F-43m Li2AgSb(110) on Fm-3m Li3Sb(110) by r2SCAN+rVV10 with HSE06 band edges => valence band offset E$_{v}$(Li$_{2}$AgSb) − E$_{v}$(Li$_{3}$Sb) 0.881 eV, conduction band offset E$_{c}$(Li$_{2}$AgSb) − E$_{c}$(Li$_{3}$Sb) 0.518 eV
cubic GaV$_{4}$Se$_{8}$ by r2SCAN => magnetization M 0.4 μB/atom; vs lab value: GaV4Se8 (rhombohedral lacunar spinel, R3m): saturation moment per atom 0.06462 μB (single crystal, in a saturating field, SQUID magnetometry)
TiPt$_{2}$Au (space group Pmmn, no. 59) by r2SCAN => DOS at E$_{F}$ with SOC 0.41 per eV per atom
Ti$_{2}$VIr (space group P4$_{2}$/mmc, no. 131) by r2SCAN => T$_{MF}$ 143 K, Curie-Weiss temperature θ$_{CW}$ 121 K, energy span of the magnon dispersion 411 meV